Q: What does r²SCAN+rVV10 give for TeSe3O (#1)?
A: The convex hull distance ΔE_hull is 111 meV per atom, the E_coh per atom is 2.92 eV/atom, the ρ_calc is 4.94 g/cc and the formation enthalpy with spin-orbit coupling is -0.222 eV/atom.

Task: estimate the r²SCAN+rVV10 result for CsRbBe2Br6 (#15).
Answer: calculated direct gap E_g^dir 5.03 eV

Task: estimate the DFT-r2SCAN result for InAlN2 (Pna21).
Answer: α_e 0.512, electron polaron binding energy E_p 43 meV, effective mass of the electron polaron 0.24 m_0, Fröhlich coupling constant α for holes 1.47, hole polaron binding energy 125 meV and effective mass of the hole polaron 2.9 m_0

Q: What does r²SCAN+rVV10 give for BaSnH2Cl8 (#2)?
A: The conduction-band density-of-states effective mass is 1.0 m_0, the effective density of states for electrons at T = 300 K is 2.5e+19 cm⁻³, the energy distance from the lowest conduction band to the next is 2.84 eV, the effective mass of a hole (m*_h) is 3.3 m_0, the hole DOS mass m_dh is 3.6 m_0 and the effective DOS N_v (T = 300 K) is 1.7e+20 cm⁻³.

Task: estimate the HSE06 + spin-orbit coupling result for HgCdTeS (#160).
Answer: electrical conductivity per relaxation time σ/τ of the undoped material at 300 K 0.32 ×10¹⁸ per Ω m s, electrical conductivity per relaxation time σ/τ of the undoped material at 600 K 1.1 ×10¹⁸ per Ω m s and electrical conductivity per relaxation time σ/τ of the undoped material at 900 K 2.1 ×10¹⁸ per Ω m s

Q: What does LDA (VWN) give for Mn2FeIn (#123)?
A: The density of states N(E) averaged over approximately E_F ± 0.2 eV is 1.116 states/eV per atom, the average Fermi velocity is 2.202 10⁵ m/s, the spin polarisation of the electronic states near the Fermi level is 11.87 % and the maximum spin magnetic moment on a single atom is 2.374 μB.

Task: estimate the DFT-r2SCAN result for MgMnInS4 (#74).
Answer: formation energy -1.0 eV/atom

Task: estimate the DFT-HSE06 result for NbPdTe5 (#62).
Answer: calculated band gap E_g 0.0 eV

Task: estimate the DFT-r2SCAN result for Gd2Au5Al10Si2 (#139).
Answer: average Bader charge of Gd 1.57 e, average Bader charge of Au -3.45 e, average Bader charge of Al 1.79 e and average Bader charge of Si -1.91 e

Q: What does r²SCAN+D3(BJ) give for C6H8N2O4 (#14)?
A: The a is 3.540 Å, the b-axis length is 7.030 Å, the lattice constant c is 15.58 Å, the ρ_calc is 1.479 g/cc, the mean NN distance is 1.113 Å and the β (conventional cell) is 94.60 degrees.
As measured, C6H8N2O4 (P21/c) has a = 3.699, b = 7.034, c = 16.161 Å (single crystal, 180 K, single-crystal X-ray diffraction, on the paper's own axes).

Task: estimate the DFT-r2SCAN result for Ba2AgAu (#38).
Answer: spectral extent of optical hyperbolicity 0.00 eV and absorptive part ε_2 of the interband dielectric function averaged from 800 to 2500 nm 21

Q: What does r²SCAN+rVV10 give for glassy (SiO2)0.58(BaO)0.26(ZrO2)0.16 (remark: a learned potential made the glass)?
A: The minimum thermal conductivity at 300 K (Cahill-Pohl model) is 0.82 W/m-K, the high-temperature minimum thermal conductivity (Cahill model) is 0.90 W/m-K, the P-wave velocity V_P is 4.72 km s⁻¹ and the shear-wave velocity V_S is 2.58 km s⁻¹.

Task: estimate the DFT-PBEsol result for tetragonal CaWO4 (+2.25% shear strain between [110] and [001]).
Answer: energy difference ΔE with respect to the unstrained lattice 0.591 meV per atom and shear stress τ 0.658 GPa

Q: What does r²SCAN + spin-orbit coupling give for La2Te2S (#36)?
A: The spin splitting of the valence band is 17 meV, the spin-splitting parameter α of the valence band is 0.19 eV Å, the conduction-electron spin splitting is 0.00 meV and the spin-splitting parameter α of the conduction band is 0.05 eV Å.

Q: What does DFT-r2SCAN give for monoclinic double perovskite Sr2HoNbO6 (at 600 K)?
A: The median mean free path of heat-carrying phonons is 9.7 nm, the median phonon group velocity (heat-carrying modes) is 2.8 km s⁻¹ and the κ-weighted median phonon relaxation time is 3.0 ps.

Q: What does DFT-HSE06 give for a (001)-oriented RbBaMnO4 surface (#62) (top layer Ba, then 2 O, from the bulk band edges)?
A: The surface ionization potential is 4.6 eV.

Q: What does DFT-r2SCAN give for Cr5Ge3 (I4/mcm) (at 600 K) (remark: metallic, and in good metals electrons carry most of the heat; the lattice part leaves out scattering by electrons, so may be too high)?
A: The κ_L is 1.5 W/m-K, the κ_lat without phonon-isotope scattering is 1.5 W/m-K, the polycrystalline lattice thermal conductivity (100 nm grain size) is 1.4 W/m-K, the phononic thermal diffusivity is 0.55 mm²/s, the constant-volume heat capacity is 2.77 MJ/(m³ K) and the C_v-weighted anharmonic phonon linewidth as % of frequency is 6.1.

Task: estimate the r²SCAN+rVV10 result for CsDyZnTe3 (#63) (remark: 4f levels left out).
Answer: calculated direct-gap volume deformation potential a_V 1.06 eV and bulk modulus −V(∂P/∂V) 21.8 GPa

Q: What does DFT-r2SCAN give for HfIrPt (Cmcm)?
A: The optical absorption per unit volume of a small spherical particle in water between 400 and 700 nm is 12 μm²/μm³ and the optical absorption per unit volume of a small spherical particle in water between 700 and 1350 nm is 4.8 μm²/μm³.

Task: estimate the DFT-r2SCAN result for GdAg2Si2 (I4/mmm) (remark: metallic, and in good metals electrons carry most of the heat).
Answer: Pugh's ductility index (B/G) 1.75, longitudinal wave velocity 4.89 km s⁻¹, shear wave velocity 2.78 km s⁻¹, average acoustic velocity 3.09 km s⁻¹, Debye temperature 348 K and κ_ph,min 0.83 W/m-K

Task: estimate the DFT-HSE06 result for K3TbGe3O8(OH)2 (#62) (remark: 4f levels left out).
Answer: calculated direct gap E_g^dir 5.61 eV

Q: What does DFT-r2SCAN give for a (101)-oriented ZrPtSi surface (#62)?
A: The E_surf is 2.2 J m⁻².

Task: estimate the r²SCAN with HSE06's shift result for glassy Ge20As28Te24Se28 (at.%) (remark: a learned potential made the glass; this method failed a lab check: Tauc gap, between like materials).
Answer: calculated optical band gap E_g from the Tauc plot 0.926 eV

Q: What does WC give for GaO (#71)?
A: The calculated band gap E_g is 1.7 eV.